Calculated properties

| compound | space group | method | remark | directionally averaged linear coefficient of thermal expansion (CTE) at 300 K [×10⁻⁶ K⁻¹] | average Grüneisen parameter at 300 K | heat capacity at constant pressure (300 K) [J/(mol K)] | S(298.15 K) [J/(mol K)] | lab value |
|---|---|---|---|---|---|---|---|---|
| rocksalt BaS | Fm-3m | DFT-PBE | - | 14.54 | 1.513 | 49.14 | 80.82 | linear thermal expansion coefficient = 12 10⁻⁶/K (cubic, 298 to 1273 K), heat capacity = 49.4 J/(mol K) (298.15 K), standard entropy = 78.2 J/(mol K) (298.15 K, evaluated compilation) |
| B1 HNa | - | PET-OMAD-S (machine-learned potential) | doubtful | 46.40 | 1.465 | 36.72 | 39.30 | linear thermal expansion coefficient = 64 10⁻⁶/K (300 to 673 K), heat capacity = 36.39 J/(mol K) (298 K), standard entropy = 40 J/(mol K) (298.15 K, evaluated compilation) |